DFT results

Q: What does r2SCAN+rVV10 give for a-B-N (30 at.% N, balance B, 2.633 g/cm3) (remark: a learned potential made the glass)?
A: The vibrational entropy (300 K) is 0.794 k_B per atom and the zero-point energy is 134 meV atom⁻¹.

Q: What does PBEsol+DMFT give for IrCoZnGa (#216)?
A: The electronic specific heat coefficient is 4.572 mJ/(mol K²).

Q: What does r2SCAN+rVV10 give for Cd2As3I (#15)?
A: The molar heat capacity at constant volume at 50 K is 69.0 J/(mol K), the molar heat capacity at constant volume at 100 K is 109.8 J/(mol K), the molar heat capacity at constant volume at 200 K is 136.2 J/(mol K), the molar heat capacity at constant volume at 298 K is 143.4 J/(mol K), the molar heat capacity at constant volume at 600 K is 148.2 J/(mol K) and the molar heat capacity at constant volume at 1000 K is 148.8 J/(mol K).

Task: estimate the r2SCAN+rVV10 result for Sr3Au4Bi2 (C2/m).
Answer: formation energy relative to the convex hull 28 meV atom⁻¹, E_coh 3.69 eV atom⁻¹, total DOS at the Fermi energy 0.27 per eV per atom, band value of the electronic specific heat coefficient 5.76 mJ/(mol K²), theoretical density 9.78 g/cc and spin-orbit-corrected formation energy per atom -0.764 eV atom⁻¹

Task: estimate the r2SCAN+rVV10 result for amorphous Zr84Ti16 oxide (remark: a learned potential made the glass).
Answer: vibrational entropy (300 K) 2.21 k_B per atom and zero-point energy 69.3 meV atom⁻¹

Q: What does harmonic phonons in HSE06 (as a correction to r2SCAN's) give for clinopyroxene MgGeO3?
A: The HSE06 vibrational entropy S_vib at 298 K is 78.5 J/(mol K), the heat capacity at 298 K in the harmonic approximation (HSE06) is 88.5 J/(mol K), the HSE06 ratio of the top to the bottom of the first phonon gap (1 if gapless) is 1.02, the HSE06 hybrid-functional frequency of the top Gamma-point mode excluding the LO shift is 867 cm⁻¹, the HSE06 most negative phonon frequency (0 if no imaginary modes) is 0 cm⁻¹ and the lowest ω_opt(Γ) from HSE06 (< 0 if imaginary) is 119 cm⁻¹.
In experiments on it, the highest zone-centre phonon is 859 cm⁻¹ (powder, micro-Raman spectroscopy). In experiments on MgGeO3 (phase not stated), the standard entropy is 70.5 J/(mol K) (298 K).

Task: estimate the r2SCAN result for Ta2NiGa3 (#194).
Answer: formation energy relative to the convex hull 0.0 meV atom⁻¹, E_coh 5.24 eV atom⁻¹, total DOS at the Fermi energy 0.32 per eV per atom, band value of the electronic specific heat coefficient 4.56 mJ/(mol K²), theoretical density 12.13 g/cc and spin-orbit-corrected formation energy per atom -0.389 eV atom⁻¹

Q: What does PBEsol give for Ag2CO3 (#11) (pressurized to 4 GPa)?
A: The lowest optical phonon frequency at Γ (imaginary shown as negative) is 18.32 cm⁻¹, the orientation-averaged linear thermal expansion coefficient αL(300 K) is 13.28 10⁻⁶/K, the average Grüneisen parameter at room temperature is 1.196, the isobaric heat capacity Cp at room temperature is 107.40 J/(mol K) and the S(298.15 K) is 151.44 J/(mol K).
In the lab, Ag2CO3 (P21/m) at ambient pressure shows a heat capacity of 112.3 J/(mol K) (298 K). In the lab, Ag2CO3 (monoclinic, P21/m) at ambient pressure shows a standard entropy of 167 J/(mol K) (298 K).